First-principles data

Task: estimate the GGA-PBEsol result for antifluorite lithium sulfide.
Answer: lattice parameter along the a axis 5.655 angstrom, mass density 1.688 g/cc, nearest-neighbor distance averaged over all atoms 2.449 angstrom, shortest Li–neighbor distance in the first coordination shell 2.449 angstrom and distance from Li to its farthest first-shell neighbor 2.449 angstrom
Experiment gives it a = 5.71 Å (fluorite, X-ray diffraction) and a density of 1.63 g/cm³ (fluorite, X-ray).

Task: estimate the r²SCAN result for c-boron phosphide.
Answer: lattice parameter along the a axis 4.532 angstrom, mass density 2.982 g/cc, nearest-neighbor distance averaged over all atoms 1.962 angstrom and minimum distance from B to any other atom 1.962 angstrom
Experiment gives it a = 4.538 Å (zincblende, 298 K) and a density of 2.9 g/cm³.

Q: What does DFT-LDA give for monoclinic ZnHg2Te3 (Cm, monoclinic)?
A: The lattice parameter along the a axis is 7.706 angstrom, the unit-cell edge length b is 13.35 angstrom and the c-axis length is 4.423 angstrom.

Task: estimate the PBE+D3(BJ) result for monoclinic Mo3S5Se (Cm, monoclinic).
Answer: lattice parameter along the a axis 12.25 angstrom, unit-cell edge length b 3.174 angstrom, c-axis length 9.514 angstrom, mass density 5.527 g/cc, nearest-neighbor distance averaged over all atoms 2.410 angstrom and angle β between the conventional lattice vectors a and c 121.1 deg

Task: estimate the GGA-PBEsol result for tetragonal ordered Cd0.5Zn0.5Se (P-4m2, tetragonal).
Answer: lattice parameter along the a axis 4.125 angstrom, c-axis length 5.919 angstrom, mass density 5.536 g/cc, nearest-neighbor distance averaged over all atoms 2.500 angstrom, shortest Zn–neighbor distance in the first coordination shell 2.460 angstrom and distance from Zn to its farthest first-shell neighbor 2.460 angstrom

Task: estimate the r²SCAN result for KO3Br (R3m).
Answer: lattice parameter along the a axis 5.954 angstrom, mass density 3.304 g/cc and nearest-neighbor distance averaged over all atoms 1.915 angstrom
Experiment gives it a = 6.01, c = 8.162 Å (295 K, powder X-ray diffraction) and a density of 3.24 g/cm³.

Task: estimate the r²SCAN result for orthorhombic ordered Ge0.25Si0.75O2 (Cmmm, orthorhombic).
Answer: lattice parameter along the a axis 5.971 angstrom, unit-cell edge length b 6.019 angstrom and c-axis length 5.454 angstrom

Q: What does GGA-PBEsol give for hexagonal close-packed zinc?
A: The lattice parameter along the a axis is 2.635 angstrom, the c-axis length is 4.626 angstrom, the mass density is 7.805 g/cc, the nearest-neighbor distance averaged over all atoms is 2.635 angstrom and the average distance from Zn to its 12 nearest neighbors is 2.702 angstrom.
When it is measured, a = 2.66, c = 4.937 Å (hcp) and the density is 7200 kg/m³ (approximate value).

Q: What does GGA-PBEsol give for B2 RuGa (Pm-3m) (at 6 GPa)?
A: The lattice parameter along the a axis is 2.965 angstrom, the mass density is 10.88 g/cc, the nearest-neighbor distance averaged over all atoms is 2.567 angstrom, the shortest Ru–neighbor distance in the first coordination shell is 2.567 angstrom, the distance from Ru to its farthest first-shell neighbor is 2.567 angstrom and the volume change is -2.471 %.
In the lab, RuGa (CsCl type, Pm-3m) at ambient pressure shows a = 3.01 Å.

Task: estimate the GGA-PBEsol result for rock salt calcium sulfide (P = 3 GPa).
Answer: lattice parameter along the a axis 5.549 angstrom, mass density 2.804 g/cc, nearest-neighbor distance averaged over all atoms 2.775 angstrom, shortest Ca–neighbor distance in the first coordination shell 2.775 angstrom, distance from Ca to its farthest first-shell neighbor 2.775 angstrom and volume change -4.337 %
Experimentally, CaS (NaCl type, Fm-3m) at ambient pressure has a = 5.68 Å (298 K). Experimentally, CaS (cubic, Fm-3m) at ambient pressure has a density of 2.59 g/cm³ (298 K).

Task: estimate the GGA-PBEsol result for NbP (I41md).
Answer: lattice parameter along the a axis 3.319 angstrom, c-axis length 11.29 angstrom, mass density 6.617 g/cc and nearest-neighbor distance averaged over all atoms 2.518 angstrom
When it is measured, a = 3.325, c = 11.38 Å (NbP type, room-temperature phase) and the density is 6.5 g/cm³ (tetragonal, 298 K).

Q: What does GGA-PBEsol give for cubic zinc sulfide?
A: The lattice parameter along the a axis is 5.358 angstrom, the mass density is 4.207 g/cc, the nearest-neighbor distance averaged over all atoms is 2.320 angstrom and the average distance from Zn to its 4 nearest neighbors is 2.320 angstrom.
In the lab, it shows a = 5.475 Å (diffraction) and a density of 4 g/cm³ (sphalerite, natural, 1.18 wt% Fe).

Q: What does GGA-PBEsol give for SnSi5Ge6 (P3m1)?
A: The lattice parameter along the a axis is 3.963 angstrom and the c-axis length is 19.69 angstrom.

Q: What does GGA-PBEsol give for orthorhombic Ni2CoSi6 (Immm, orthorhombic)?
A: The lattice parameter along the a axis is 3.779 angstrom, the unit-cell edge length b is 5.350 angstrom and the c-axis length is 11.32 angstrom.

Task: estimate the GGA-PBEsol result for tetragonal titanium diantimonide (TiSb2) (I4/mcm, tetragonal) (biaxially strained by +1.5% in the (001) plane).
Answer: lattice parameter along the a axis 6.734 angstrom, c-axis length 5.644 angstrom, mass density 7.561 g/cc, nearest-neighbor distance averaged over all atoms 2.881 angstrom, shortest Sb–neighbor distance in the first coordination shell 2.910 angstrom and distance from Sb to its farthest first-shell neighbor 2.918 angstrom
Experiment gives unstrained TiSb2 (CuAl2 type, I4/mcm) a = 6.666, c = 5.817 Å.

Task: estimate the r²SCAN result for WC-type zirconium monotelluride (ε_[0001] = +1.2%, uniaxial).
Answer: lattice parameter along the a axis 3.788 angstrom, c-axis length 3.915 angstrom, mass density 7.471 g/cc, nearest-neighbor distance averaged over all atoms 2.935 angstrom, shortest Te–neighbor distance in the first coordination shell 2.935 angstrom and distance from Te to its farthest first-shell neighbor 2.935 angstrom
Measurements on unstrained ZrTe (P-6m2) find a = 3.76, c = 3.86 Å (powder).

Q: What does PBE+D3(BJ) give for monoclinic PtTaTe4 (P2/m, monoclinic)?
A: The lattice parameter along the a axis is 5.821 angstrom, the unit-cell edge length b is 3.841 angstrom, the c-axis length is 6.983 angstrom, the mass density is 9.431 g/cc, the nearest-neighbor distance averaged over all atoms is 2.736 angstrom and the angle β between the conventional lattice vectors a and c is 91.11 deg.

Task: estimate the GGA-PBE result for tetragonal Ca4PBiO (I4mm, tetragonal).
Answer: lattice parameter along the a axis 4.607 angstrom, c-axis length 16.34 angstrom, mass density 3.986 g/cc, nearest-neighbor distance averaged over all atoms 2.599 angstrom, shortest P–neighbor distance in the first coordination shell 2.889 angstrom and distance from P to its farthest first-shell neighbor 3.711 angstrom

Task: estimate the GGA-PBEsol result for tetragonal ZrFe2Si2 (I4/mmm, tetragonal).
Answer: lattice parameter along the a axis 3.807 angstrom, c-axis length 9.262 angstrom, mass density 6.410 g/cc and nearest-neighbor distance averaged over all atoms 2.359 angstrom

Q: What does r²SCAN give for a Sb substitutional on Hg (next to 1 S and 3 Se) in trigonal ordered HgS0.5Se0.5 (P3m1, trigonal) (1 in every 16 substituted)?
A: The lattice parameter along the a axis is 4.270 angstrom, the c-axis length is 14.33 angstrom, the ⟨dNN⟩ (dopant site, 4-fold coordination) is 2.779 angstrom and the relative change in volume per atom is 1.814 %.

Q: What does GGA-PBEsol give for 211 MAX phase AlTi2C?
A: The lattice parameter along the a axis is 3.038 angstrom, the c-axis length is 13.63 angstrom, the mass density is 4.108 g/cc, the nearest-neighbor distance averaged over all atoms is 2.285 angstrom, the shortest Ti–neighbor distance in the first coordination shell is 2.090 angstrom and the distance from Ti to its farthest first-shell neighbor is 2.090 angstrom.
In experiments on AlTi2C (P63/mmc), a = 3.04, c = 13.6 Å (powder, XRD) and the density is 4.1 g/cm³ (211 MAX phase).

Q: What does r²SCAN give for tetragonal Ge2SiC (P-4m2, tetragonal) (biaxially strained by -3% in the (001) plane)?
A: The lattice parameter along the a axis is 3.463 angstrom, the c-axis length is 5.245 angstrom, the mass density is 4.894 g/cc, the nearest-neighbor distance averaged over all atoms is 2.116 angstrom, the shortest Ge–neighbor distance in the first coordination shell is 2.054 angstrom and the distance from Ge to its farthest first-shell neighbor is 2.302 angstrom.

Task: estimate the rev-vdW-DF2 result for MnCl2 (C2/m) (+1% uniaxial strain along [100]).
Answer: lattice parameter along the a axis 6.370 angstrom, unit-cell edge length b 3.638 angstrom, c-axis length 5.757 angstrom, mass density 3.132 g/cc, nearest-neighbor distance averaged over all atoms 2.520 angstrom and shortest Cl–neighbor distance in the first coordination shell 2.520 angstrom
In the lab, unstrained MnCl2 (R-3m) shows a density of 2.93 g/cm³.

Task: estimate the GGA-PBEsol result for rutile iridium oxide.
Answer: lattice parameter along the a axis 4.472 angstrom, c-axis length 3.154 angstrom, mass density 11.81 g/cc, nearest-neighbor distance averaged over all atoms 1.953 angstrom, shortest O–neighbor distance in the first coordination shell 1.953 angstrom and distance from O to its farthest first-shell neighbor 1.987 angstrom
In the lab, it shows a = 4.517, c = 3.159 Å (powder, from Ir-Ir distances fitted to Ir L3-edge EXAFS) and a density of 11.655 g/cm³.

Task: estimate the GGA-PBEsol result for cubic lithium oxide (Li2O) (Fm-3m, cubic).
Answer: lattice parameter along the a axis 4.582 angstrom, mass density 2.063 g/cc, nearest-neighbor distance averaged over all atoms 1.984 angstrom, shortest Li–neighbor distance in the first coordination shell 1.984 angstrom and distance from Li to its farthest first-shell neighbor 1.984 angstrom
In the lab, Li2O (Fm-3m) shows a = 4.63 Å (cF12) and a density of 2013 kg/m³ (298 K).

Q: What does GGA-PBEsol give for HT-lithium cobalt oxide?
A: The lattice parameter along the a axis is 2.815 angstrom, the c-axis length is 13.80 angstrom, the mass density is 5.148 g/cc, the nearest-neighbor distance averaged over all atoms is 1.951 angstrom and the average distance from Co to its 6 nearest neighbors is 1.908 angstrom.
In experiments on it, a = 2.816, c = 14.08 Å (HT-LCO, layered) and the density is 5.1 g/cm³.

Q: What does GGA-PBEsol give for tetragonal AlGa2InP4 (P-4m2, tetragonal)?
A: The lattice parameter along the a axis is 3.924 angstrom, the c-axis length is 11.14 angstrom, the mass density is 3.922 g/cc and the nearest-neighbor distance averaged over all atoms is 2.388 angstrom.

Task: estimate the r²SCAN result for rhombohedral CdMg6O7 (R-3m, rhombohedral).
Answer: lattice parameter along the a axis 3.017 angstrom and c-axis length 52.35 angstrom

Q: What does GGA-PBEsol give for rhombohedral Al4C3 (R-3m) (at 12 GPa)?
A: The lattice parameter along the a axis is 3.269 angstrom, the c-axis length is 24.43 angstrom, the mass density is 3.173 g/cc, the nearest-neighbor distance averaged over all atoms is 1.925 angstrom, the shortest Al–neighbor distance in the first coordination shell is 1.881 angstrom and the distance from Al to its farthest first-shell neighbor is 2.122 angstrom.
In experiments on Al4C3 (R-3m) at ambient pressure, a = 3.338, c = 24.989 Å (X-ray diffraction). In experiments on Al4C3 (hexagonal, R-3m) at ambient pressure, the density is 2.95 g/cm³ (298 K).

Task: estimate the GGA-PBE result for a Ga substitutional on Si (next to 4 Co) in orthorhombic NiCo3Si8 (Pmmm, orthorhombic) (1 in every 16 substituted).
Answer: lattice parameter along the a axis 3.812 angstrom, unit-cell edge length b 5.397 angstrom, c-axis length 7.617 angstrom, ⟨dNN⟩ (dopant site, 4-fold coordination) 2.412 angstrom and relative change in volume per atom 1.191 %

Task: estimate the GGA-PBEsol result for ZnSiN2 (R3m).
Answer: lattice parameter along the a axis 3.056 angstrom, c-axis length 15.48 angstrom, mass density 4.836 g/cc, nearest-neighbor distance averaged over all atoms 1.777 angstrom, shortest N–neighbor distance in the first coordination shell 1.653 angstrom and distance from N to its farthest first-shell neighbor 2.090 angstrom

Task: estimate the GGA-PBEsol result for tetragonal NbTiC2 (P4/mmm, tetragonal).
Answer: lattice parameter along the a axis 3.099 angstrom, c-axis length 4.373 angstrom, mass density 6.517 g/cc and nearest-neighbor distance averaged over all atoms 2.187 angstrom